cubic Ba2ZrVS6 (barium zirconium vanadium sulfide) [Fm-3m] was studied in DFT (r2SCAN), where its field gradient Vzz (Zr) equals 0.07 ×10²¹ V/m² and its field gradient's asymmetry (Zr) equals 0.00.
orthorhombic OsBr2F2 [Cmmm] was studied in r2SCAN+rVV10, where its nearest neighbours (Os–F) equals 1.89 Å and its nearest neighbours (Os–Br) equals 2.50 Å.
Within r2SCAN+rVV10, monoclinic ordered CaSn0.5Ge0.5Te2 [P2/m] is found to have an electron mass (along b) of 0.21 m_e, an electron mass (at 5° from a) of 0.32 m_e and an electron mass (at 5° from the normal to the ab plane) of 1.1 m_e.
Within DFT-PBEsol, rhombohedral ordered Mg0.4Cd0.6Te [R-3m] is found to have a theoretical band gap of 0.00 eV. When Mg0.4Cd0.6Te (alloy, F-43m) is measured, the band gap is 2.35 eV (film, 5 K).
Tl2TcF6 [P-3m1] was studied in DFT (r2SCAN), where its sizes of spin moments (with spin-orbit coupling, Tc) equals 1.72 μB.
Within r2SCAN with HSE06 band edges, a F-on-O substitution in bridgmanite (MgSiO3) (site 4c at 0.47 0.25 0.6, in the growth that favours it most) (remark: further charges may be stable) is found to have a formation energy with Fermi level at valence band top (charge +1) of -3.06 eV, a formation energy with Fermi level at valence band top (charge 0) of 4.06 eV and a formation energy with Fermi level at valence band top (charge -1) of 11.07 eV.
Within DFT (r2SCAN), orthorhombic intermetallic CaMg3 [Cmcm] is found to have a resistivity times mean free path along worst axis of 16.6 ×10⁻¹⁶ Ω m².
a Hf5Sn3/AlN (0001) Schottky contact was studied in r2SCAN with HSE06 band edges (remark: this method failed its lab check), where its electron barrier equals 2.33 eV and its hole barrier equals 3.28 eV.
triclinic NaSCN·2H2O [P-1] was studied in r2SCAN+rVV10, where its bulk modulus equals 19 GPa.
Within DFT (r2SCAN), the (211) A15 Mo3Ge surface (terminated by Mo over MoGe) is found to have a work function of 4.24 eV.
hexagonal NH4In(C2O4)2·2H2O [P6222] was studied in r2SCAN+rVV10, where its rms displacement at 298 K (C, c) equals 0.134 Å, its rms displacement at 298 K (C, perpendicular to c) equals 0.124 Å, its rms displacement at 298 K (O, c) equals 0.188 Å and its rms displacement at 298 K (O, perpendicular to c) equals 0.147 Å.
Within DFT-PBEsol, MnPbTeO6 [P312] (remark: not the ground state) is found to have a mean electron mass of 0.66 m_e.
tetragonal intermetallic MgAgAu2 [I4/mmm] was studied in PBEsol with spin–orbit coupling, where its plasma energy (a) equals 8.1 eV and its plasma energy (c) equals 8.1 eV.
Within DFT (r2SCAN), NiFeSe4 [P21/c] (at 600 K) is found to have a frequency below which heat is carried (50%) of 91 cm-1 and a frequency below which heat is carried (90%) of 161 cm-1.
Within r2SCAN+rVV10, rhombohedral Na2PbSnCl6 (sodium lead tin chloride) [R3] is found to have a hole mass (harmonic mean over directions) of 1.887 m_e.
Within r2SCAN+rVV10, CaIn2I2Br2 [C2/m] is found to have a hole mass (at 3° from a) of 0.77 m_e, a hole mass (along b) of 1.3 m_e and a hole mass (at 3° from the normal to the ab plane) of 2.3 m_e.
tetragonal Sr2MnAsO6 [I4/m] was studied in r2SCAN+U, where its site moments (Mn) equals 3.33 μB.
C on O's site next to Ga on Si's site in α-quartz SiO2 [P3221] was studied in hybrid DFT (HSE06) (remark: C_O–Ga_Si(+3) can rearrange into a lower defect; C_O–Ga_Si(+3) may not be converged; C_O–Ga_Si can rearrange into a lower defect; the host may rearrange around C_O–Ga_Si(+3)), where its metastable transition level above valence band (+3/+2) equals 2.26 eV and its metastable transition level below conduction band (+3/+2) equals 5.52 eV.
Within DFT (r2SCAN), monoclinic Y4N2Te2Se [C2/m] is found to have a volume of 24.3 Å³/atom.
Ac2ZnRhO6 [P21/c] was studied in DFT (r2SCAN), where its net moment equals 0.00 μB/atom.
orthorhombic LaTaON2 [Pmc21] was studied in DFT (r2SCAN), where its rms displacement along one axis at 298 K (La) equals 0.077 Å, its rms displacement along one axis at 298 K (Ta) equals 0.056 Å, its rms displacement along one axis at 298 K (O) equals 0.077 Å and its rms displacement along one axis at 298 K (N) equals 0.085 Å.
Within DFT (r2SCAN), orthorhombic WMo2MnB4 (tungsten molybdenum manganese boride) [Amm2] is found to have a states at Fermi level with spin-orbit coupling of 0.38 per eV per atom.
orthorhombic Rb2LiNbS4 (rubidium lithium niobium sulfide) [Fddd] was studied in r2SCAN+rVV10, where its electron mass (along a) equals 0.96 m_e, its electron mass (along b) equals 1.9 m_e and its electron mass (along c) equals 4.1 m_e.
monoclinic Sn(SH)I [C2/m] was studied in r2SCAN+rVV10, where its energy of formation equals -0.37 eV/atom.
Within DFT (r2SCAN), monoclinic NiP4 (nickel phosphide) [P21/c] is found to have a field gradient Vzz (Ni) of -3.15 ×10²¹ V/m², a field gradient's asymmetry (Ni) of 0.22, a quadrupole coupling size (Ni) of 12.3 MHz and a highest NQR line (Ni) of 6.21 MHz.
Within r2SCAN+rVV10, BiTa3O9 [P21/m] is found to have an energy of formation of -2.82 eV/atom.
orthorhombic intermetallic Hf5Co6Al [Immm] was studied in DFT (r2SCAN), where its field gradient Vzz (Al) equals -0.41 ×10²¹ V/m², its field gradient's asymmetry (Al) equals 0.62, its quadrupole coupling size (Al) equals 1.44 MHz and its highest NQR line (Al) equals 0.406 MHz.
monoclinic C12H8MnN2O4 [C2/c] was studied in r2SCAN+rVV10, where its mean field temperature equals 13 K, its Curie Weiss temperature equals -12 K, its magnon bandwidth equals 1.3 meV, its fastest magnon speed equals 0.86 km/s and its slowest magnon speed equals 0.05 km/s.
Within DFT (r2SCAN), BaNb(BO3)2 [R-3] is found to have an electron density of states mass of 2.7 m_e, an effective density of conduction states at 300 K of 1.1e+20 per cm³, a distance to the next conduction band of its spin of 0.11 eV, a hole mass of 5.2 m_e, a hole density of states mass of 7.6 m_e and an effective density of valence states at 300 K of 5.3e+20 per cm³.
Within r2SCAN shifted to the HSE06 gap, K2TlPdF6 [C2/m] is found to have a theoretical onset above band gap of 0.22 eV, an onset of direct absorption at 10 per μm of 2.84 eV, a direct absorption at 589 nm of 0.00 per μm and an efficiency of an ideal solar cell 0.5 μm thick by direct absorption of 12.1 %.
Within r2SCAN+U+rVV10, triclinic KPbFe2I8 (potassium lead iron iodide) [P1] is found to have a distance to the next valence band of its spin of 0.03 eV.
Within r2SCAN with spin–orbit coupling, orthorhombic intermetallic CoNi4Pt [Imma] is found to have an orbital moments (spins along b, Co) of 0.080 μB, an orbital moments (spins along a, Co) of 0.082 μB and an orbital moments (spins along a, Pt) of 0.107 μB.